Compound & Symmetry & Case & Theory & Remark & Formation energy per atom [eV atom⁻¹] & observed \\
\hline
KBe$_2$F$_5$ & C2, no. 5 & - & r2SCAN+rVV10 & - & -3.46 & - \\
Ag$_2$GaSe$_2$I & Cc, no. 9 & - & r2SCAN+rVV10 & - & -0.37 & - \\
NaCu4S4 & P-3m1 & - & r2SCAN+rVV10 & - & -0.49 & - \\
CaIn$_7$Sn & Fmm2, no. 42 & - & DFT (r2SCAN) & - & -0.16 & - \\
YCdPb & F-43m, no. 216 & - & DFT (PBEsol) & - & -0.18 & - \\
NbVReWS8 & Pmm2 & - & r2SCAN+rVV10 & doubtful: it includes the strain energy of another functional's geometry & -0.95 & - \\
Rh$_2$ZrGa & Fm-3m, no. 225 & - & DFT (r2SCAN) & - & -0.91 & - \\
TeO$_2$ & P2$_1$2$_1$2$_1$, no. 19 & - & r2SCAN+rVV10 & - & -1.12 & TeO2 (P41212): formation enthalpy -322.6 kJ/mol (298 K) \\
KUCu2P2 & P-3m1 & - & DFT (PBE) & - & -0.51 & - \\
IrCu$_2$ & I4/mmm, no. 139 & - & DFT (LDA) & doubtful: it includes the strain energy of another functional's geometry & 0.17 & - \\
Li$_2$AuGe & F-43m, no. 216 & - & PBEsol+D3(BJ) & doubtful: it includes the strain energy of another functional's geometry & -0.56 & - \\
LiYTe$_2$ & R-3m, no. 166 & - & r2SCAN+rVV10 & - & -1.54 & - \\
CaGeO$_3$ & R-3, no. 148 & - & hybrid DFT (HSE06) & - & -2.30 & CaGeO3 (P-1): formation enthalpy -1280 kJ/mol (298 K, thermochemical tables) \\
Lu$_4$Bi$_3$ & I-43d, no. 220 & - & DFT (PBEsol) & - & -0.63 & - \\
CuIn2Br3 & Cmcm & - & r2SCAN+rVV10 & - & -0.57 & - \\
CrV3CN3 & P-6m2 & no spin & DFT (PBE) & - & -0.80 & - \\